Simulation summary

Bi3ScSe4Te2 (space group Cm)
functional: r²SCAN+D3(BJ)
ω_max(Γ) of the simulation cell: 231.9 1/cm

NbBiSrO6 (space group P-31c)
functional: r2SCAN meta-GGA
m*_DOS (electrons): 1.7 m0
conduction band effective density of states N_c at 300 K: 5.5e+19 per cm³
energy separation between the two lowest conduction bands: 0.00 eV
effective mass (holes): 6.1 m0
valence band DOS mass: 9.6 m0
valence band effective density of states N_v at 300 K: 7.4e+20 per cm³

amorphous Ge50Se29Te21
functional: r²SCAN+rVV10
remark: a learned potential made the glass
mass density (ρ): 5.11 g/cc

AlGa2Ni4Sc (space group R-3m)
functional: r2SCAN meta-GGA
C11: 266 GPa
C12: 113 GPa
C13: 105 GPa
C33: 200 GPa
C44: 49.5 GPa
C14: -30.9 GPa

InAgTe2O8 (space group C2/m)
functional: HSE06 hybrid DFT
min. optical phonon freq. at Γ (imag. as negative): 35.18 1/cm

ZnPt3Ni (space group C2/m)
functional: r2SCAN meta-GGA
nickel 3d density of states at the Fermi energy per eV per nickel atom: 1.10
platinum 5d density of states at the Fermi energy per eV per platinum atom: 0.64
zinc 3d density of states at the Fermi energy per eV per zinc atom: 0.012

perovskite ScGdO3
functional: r2SCAN meta-GGA
modulus of rigidity: 89 GPa
Young's modulus of elasticity: 228 GPa

WTaMnO6 (space group P42nm)
functional: r²SCAN+U
m*_DOS (electrons): 5.7 m0
conduction band effective density of states N_c at 300 K: 3.4e+20 per cm³
CB1–CB2 separation within the CBM spin channel: 0.00 eV
effective mass (holes): 2.4 m0
valence band DOS mass: 6.8 m0
valence band effective density of states N_v at 300 K: 4.5e+20 per cm³

MnCo2NiGa4 (space group R-3m)
functional: r2SCAN meta-GGA
C11: 256 GPa
C12: 129 GPa
C13: 96.5 GPa
C33: 262 GPa
C44: 51.6 GPa
C14: -36.7 GPa

tetragonal scheelite NbLuO4(101), O termination above Lu
functional: r2SCAN meta-GGA
surface energy σ: 1.25 J/m2

Co6Nb3Ta4 (space group R-3m)
functional: r2SCAN meta-GGA
tantalum 5d density of states at the Fermi energy per eV per tantalum atom: 0.73
niobium 4d density of states at the Fermi energy per eV per niobium atom: 0.89
cobalt 3d density of states at the Fermi energy per eV per cobalt atom: 0.77

Pt2Mg4Y (space group P42/mnm)
functional: r2SCAN meta-GGA
unscreened plasma energy of the conduction electrons: 4.55 eV
lowest principal unscreened plasma frequency: 4.16 eV
lowest volume plasmon energy E_p: 11.64 eV
plasmonic quality factor −ε_1/ε_2 at 633 nm: 0.41
solar absorptivity of the opaque material: 34 %
visible light transmission (VLT) through a 10 nm film: 25 %

Nb2Zn3Ga3 (space group Pmmm)
functional: r2SCAN meta-GGA
small-sphere absorption in water over the 400–700 nm range: 11 μm²/μm³
small-sphere absorption in water over the 700–1350 nm range: 7.6 μm²/μm³

Zn2SiO4-III, P_Si
functional: r²SCAN with HSE06 band edges
(+/0) thermodynamic transition level above the valence band edge: 4.58 eV
donor ionization energy (+/0): 0.12 eV

amorphous Ag25Ge9Te66 (at.%)
functional: r²SCAN+rVV10
remark: a learned potential made the glass; this method failed its lab check; its conductivities tend to be low
diffuson thermal conductivity (Allen-Feldman) at 300 K: 0.170 W/mK
thermal diffusivity κ/(ρc) at 300 K: 0.125 mm²/s

Ga2In3Mg8 (space group Cmmm)
functional: r2SCAN meta-GGA
unscreened plasma energy of the conduction electrons: 3.98 eV
lowest principal unscreened plasma frequency: 3.69 eV
lowest volume plasmon energy E_p: 11.60 eV
plasmonic quality factor −ε_1/ε_2 at 633 nm: 0.07
solar absorptivity of the opaque material: 34 %
visible light transmission (VLT) through a 10 nm film: 11 %

Sr7Hf(BO3)6 (space group R-3)
functional: r²SCAN+SOC
r2SCAN+SOC band gap: 4.99 eV

baddeleyite-type TiO2 (space group P21/c), -1.5% biaxial strain in the (001) plane
functional: DFT (PBEsol)
min. optical phonon freq. at Γ (imag. as negative): 133.3 1/cm

BaNb2O11P2 (space group R-3c)
functional: r2SCAN meta-GGA
calculated band gap E_g: 3.12 eV
measured: BaNb2O11P2 (R-3m): band gap 3.55 eV (powder, UV/Vis spectroscopy)

Ru2ZrSi2 (space group I4/mmm)
functional: r2SCAN meta-GGA
volume per atom: 15.5 A^3/atom

Zn4PSeSCl (space group Pc)
functional: HSE06 hybrid DFT
E_f: -0.78 eV per atom

haidingerite (CaHAsO4·H2O), F_O, site 8d at 0.11 0.01 0.66
functional: r²SCAN+rVV10 with HSE06 band edges
(+/-) thermodynamic transition level above the valence band edge: 3.74 eV
(+/-) thermodynamic transition level below the conduction band edge: 2.53 eV

Al2TiO5 (space group Pnma)
functional: HSE06 hybrid DFT
calculated smallest direct band-gap energy E_g,dir: 5.78 eV

SnInTe (space group R-3m), valence-band holes
functional: HSE06+SOC
thermopower S with 1e+18 carriers/cm³ at 900 K: -43 uV/K
thermopower S with 1e+19 carriers/cm³ at 900 K: 222 uV/K
thermopower S with 1e+20 carriers/cm³ at 900 K: 149 uV/K

PaAg2Rb2Se4 (space group C2/m)
functional: HSE06 hybrid DFT
calculated smallest direct band-gap energy E_g,dir: 2.00 eV

scheelite-type MoCaO4, migration of the Ca vacancy, ion charge: 2, path: the easiest
functional: r²SCAN on a learned potential's paths
barrier height for migration: 1.97 eV

NbCaSi2O7 (space group C2)
functional: r2SCAN meta-GGA
hole mass 7° off the ab-plane normal: 9.6 m0
hole effective mass along b: 33 m0

NiCuTl2F6 (space group P4/mmm)
functional: r²SCAN+U
electric field gradient (EFG) V_zz at nickel nuclei: 0.59 ×10²¹ V/m²
Ni quadrupolar asymmetry parameter η_Q: 0.03
abs(C_Q) for Ni: 2.29 MHz
highest Ni NQR frequency: 1.15 MHz

La3In/GaN(10-10) metal-semiconductor junction
functional: r2SCAN meta-GGA
interface energy E_int: -0.97 J/m2

Zn3Ag2Pt (space group Cmmm)
functional: r2SCAN meta-GGA
λ_dip (reflectance): 440 nm
dip reflectance: 32 %

InAu5 (space group Cmmm)
functional: r2SCAN meta-GGA
compression modulus: 137 GPa

Fe2Cr2TiZr (space group Cm)
functional: HSE06 hybrid DFT
calculated band gap E_g: 0.00 eV